{"compound": "olivine-type Mg₂SiSe₄", "method": "r2SCAN+rVV10", "theoretical direct band gap [eV]": 2.57}
{"compound": "HgPdMg₂", "space_group": "#225", "method": "r2SCAN, from the optical spectrum", "intraband plasma frequency [eV]": 7.94}
{"compound": "MgO2", "space_group": "Pa-3", "system": "(100) surface", "method": "r2SCAN meta-GGA", "non-dissociative H₂O adsorption energy E_ads with the chosen functional [eV]": -0.92, "dissociative adsorption energy of H₂O (adjacent fragments) with the functional used in this run [eV]": 0.07}
{"compound": "GaP doped to 10^18 cm⁻³ with magnesium, grown at 1000 °C in 10^−4 bar of hydrogen with the anion chemical potential a fraction 0.85 of the way from the anion-poor to the anion-rich limit, and subsequently annealed at 600 °C", "method": "VASP (PBEsol)", "log10 p (cm^-3)": 17.91, "base-10 logarithm of the equilibrium solubility in cm⁻³": 19.14, "thermodynamic supersaturation [eV]": -0.431}
{"compound": "Co₄Ru", "space_group": "#12", "method": "optB86b-vdW", "remark": "doubtful: it includes the strain energy of another functional's geometry", "E_form [eV per atom]": 0.12}
{"compound": "GaLiSiTe₄", "space_group": "#82", "method": "at 0 K, r2SCAN+rVV10", "largest clamped electro-optic coefficient [pm/V]": 7.31, "max. n³r^S [pm/V]": 160.9, "clamped (n³r/ε)_max with ε along the field [pm/V]": 16.35}
{"compound": "double perovskite YBa₂SbO₆", "method": "r2SCAN meta-GGA", "ρ_calc [g/cm³]": 6.44, "atomization energy per atom [eV per atom]": 5.73}
{"compound": "AlCrFe₂", "space_group": "#225", "method": "r2SCAN meta-GGA", "volume [A^3/atom]": 12.1}
{"compound": "VMgLiF₇", "space_group": "#5", "system": "element: Li", "method": "r2SCAN+U", "energy above hull after full Li removal [meV per atom]": 66}
{"compound": "Co₉H", "space_group": "#139", "method": "r2SCAN meta-GGA", "ρ_calc [g/cm³]": 8.82, "atomization energy per atom [eV per atom]": 4.45, "D(EF) [per eV per atom]": 0.638}
{"compound": "CaSrBaP₂", "space_group": "#156", "method": "r2SCANh", "decomposition energy (negative if stable) [meV per atom]": 17}
{"compound": "PbFBr", "space_group": "#129", "system": "(100) slab, d_slab = 4.1 Å", "method": "GGA-PBEsol", "γ_surf [J/m²]": 0.18}
{"compound": "rock-salt CaSe", "measured": "static permittivity = 7.8", "method": "revPBE", "ε(0)": 13.1}
{"compound": "Ag₃Sb", "space_group": "#223", "method": "GGA-PBEsol", "net magnetization [Bohr magnetons per atom]": 0.00}
{"compound": "Bi₂Tl₂S", "space_group": "#164", "method": "r2SCAN+rVV10", "G [GPa]": 10, "Young's modulus [GPa]": 26}
{"compound": "LuNi2Si2", "space_group": "I4/mmm", "system": "-3% biaxial strain in the (001) plane", "method": "GGA-PBEsol", "lowest ω_opt(Γ) (< 0 if imaginary) [1/cm]": 147.1}
{"compound": "PdRhSrH₃", "space_group": "#107", "method": "GGA-PBEsol", "volume [A^3/atom]": 11.2}
{"compound": "SnBeF₄", "space_group": "#5", "method": "r2SCAN meta-GGA", "ρ_calc [g/cm³]": 3.85, "decomposition energy (negative if stable) [meV per atom]": 9, "atomization energy per atom [eV per atom]": 4.71}
{"compound": "SnIrMg", "space_group": "#216", "method": "r2SCAN meta-GGA", "ρ_calc [g/cm³]": 9.18, "decomposition energy (negative if stable) [meV per atom]": 11, "atomization energy per atom [eV per atom]": 4.43, "D(EF) [per eV per atom]": 0.49}
{"compound": "α-Si3N4", "space_group": "P31c", "system": "neutral N vacancy (site 1 of 4), 28-atom cell", "method": "GGA-PBEsol", "net μ_spin per cell [μ_B]": 1, "largest on-site spin moment [μ_B]": 0.201}
{"compound": "BaMgTiS4", "space_group": "I-4", "method": "GGA-PBE", "ρ_calc [g/cm³]": 2.91, "decomposition energy (negative if stable) [meV per atom]": 76, "atomization energy per atom [eV per atom]": 4.53}
{"compound": "CuNdSe₂", "space_group": "#14", "measured": "volume = 22.06 Å³/atom (diffraction)", "method": "GGA-PBE", "volume [A^3/atom]": 22.8}
{"compound": "B2 AlCo", "system": "(001) in-plane biaxial strain of -0.5%", "method": "rVV10", "basal-plane ρλ [10⁻¹⁶ Ω m²]": 18.10, "out-of-plane (c-axis) ρλ product [10⁻¹⁶ Ω m²]": 16.11, "strain energy [meV per atom]": 0.576, "average in-plane stress (tensile positive) [GPa]": -1.470}
{"compound": "Sn₂TlCl₅", "space_group": "#140", "method": "r2SCAN+rVV10", "volume [A^3/atom]": 27.1}